r²SCAN predicts that majindeite (Mo3Mg2O8) has an E_form of -2.43 eV/atom.

r²SCAN gives V4Na5O8 [P-3m1, no. 164] a site magnetic moment (max.) of 1.55 μB, a magnetization of 0.01 T, a Fermi-level spin polarization magnitude of 57 % and an energy gain of the FM state over the most stable alternative spin configuration of -47.9 meV per magnetic atom.

LDA gives TiHfB2 [P4/mmm, no. 123] (on the lattice of HfTiC2) a mean density of states in a window of roughly ±0.2 eV centred on E_F of 0.498 states/eV per atom and a ⟨v_F⟩ of 6.684 10⁵ m/s.

r2SCAN+rVV10 gives Sn2Ca2SrBa [P4mm, no. 99] a hole effective mass in the heaviest direction of 3.65 mₑ, a splitting between the top two valence bands at the VBM of 0.00 eV, a minimum energy separation to the next conduction band for states near the CBM of 0.48 eV, a smallest separation ΔE_min to the next band for near-edge hole states of 0.00 eV, a larger of the average electron and hole effective masses of 0.86 mₑ and an e–h directional contrast of 12.4.

PBE predicts that LiPd2Pb [Fm-3m] has a magnetization M of 0.00 μ_B/atom.

r2SCAN+rVV10 gives Y3C2 [P-3m1, no. 164] a solar absorptance of a flat surface of 62 %, a localised surface plasmon Q factor (−ε_1/ε_2) for 633 nm light of 0.00, a 633 nm reflectivity of 38 %, a daylight transmittance at a film thickness of 10 nm of 37 %, a polarised reflectance contrast ΔR at 633 nm of 6 points and an average interband ε_2 from 800 to 2500 nm of 8.4.

r2SCAN+rVV10 gives SnGd2O2I4 [I4/mmm, no. 139] a peak separation of the ¹¹⁹Sn quadrupole doublet of 0.16 mm/s.

revTPSS predicts that Heusler SnNi2Ti has a mean density of states in a window of roughly ±0.2 eV centred on E_F of 0.635 states/eV per atom and a ⟨v_F⟩ of 3.213 10⁵ m/s.

LDA predicts that hexagonal graphite (carbon) (+1.2% biaxial strain in the (0001) plane) has a total energy per atom referenced to zero strain of 9.731 meV per atom and a ⟨σ_∥⟩ (tension positive) of 14.77 GPa.

r2SCANh predicts that Sr3VHO4 [Pmmm] has a site magnetic moment (max.) of 1.32 μB, a magnetization of 0.00 T and an energy gain of the FM state over the most stable alternative spin configuration of -117 meV per magnetic atom.

PBE gives In3Lu2Cs [I4/mmm, no. 139] (no spin) an average volume per atom of 37.9 Å3/atom.

PBE+D3(BJ) gives 2H-tungsten(IV) selenide (remark: without LO-TO splitting) a highest optical phonon frequency at Γ of 307 cm^-1. Experimentally, it has a highest zone-centre phonon of 310 cm⁻¹ (resonant Raman scattering).